DFT results

PbCdK2 (space group #63)
functional: DFT (r2SCAN)
rms displacement of K along the a axis at 298 K: 0.199 Å
RMS atomic displacement (K, b axis, 298 K): 0.204 Å
r.m.s. amplitude of thermal vibration of K along the c-axis at T = 298 K: 0.192 Å
rms displacement of Cd along the a axis at 298 K: 0.201 Å
RMS atomic displacement (Cd, b axis, 298 K): 0.160 Å
r.m.s. amplitude of thermal vibration of Cd along the c-axis at T = 298 K: 0.166 Å

Ca4AlSn3 (space group Pmm2)
functional: DFT (r2SCAN)
interband ε2 averaged over 800–2500 nm: 8.8

Ga4Pd3IrSr2 (space group #115)
functional: DFT (r2SCAN)
ħω_p (intraband, unscreened): 4.11 eV
lowest bare plasma energy over all polarisations: 3.33 eV
lowest plasmon frequency: 12.41 eV
Q_LSP (−ε′/ε″) at 633 nm: 0.79
solar absorptance at zero transmittance: 32 %
visible transmittance T_vis at a film thickness of 10 nm: 33 %

SnNi7 (space group #225), pressure: 4.5 GPa
functional: DFT (r2SCAN)
magnetization M: 0.45 μB per atom

AuZr2N (space group #63)
functional: DFT (r2SCAN)
single-crystal elastic constant C11: 310 GPa
single-crystal elastic constant C12: 93.6 GPa
single-crystal elastic constant C13: 109 GPa
single-crystal elastic constant C22: 306 GPa
single-crystal elastic constant C23: 135 GPa
single-crystal elastic constant C33: 334 GPa

LuPO4 (space group #125)
functional: hybrid DFT (HSE06)
volume: 10.5 Å³ per atom
expt.: LuPO4 (I41/amd): volume = 11.40 Å³/atom (diffraction)

Ga4Zn3AgY2 (space group #115)
functional: DFT (r2SCAN)
density of states at the Fermi energy: 0.32 per eV per atom

NbHfP (space group #62)
functional: DFT (r2SCAN)
hafnium electric field gradient (Vzz): 2.29 ×10²¹ V/m²
ηQ(Hf): 0.77
unsigned quadrupole coupling constant (QCC) of Hf: 187 MHz
highest ν_NQR(Hf): 37.5 MHz
niobium electric field gradient (Vzz): -4.33 ×10²¹ V/m²
ηQ(Nb): 0.02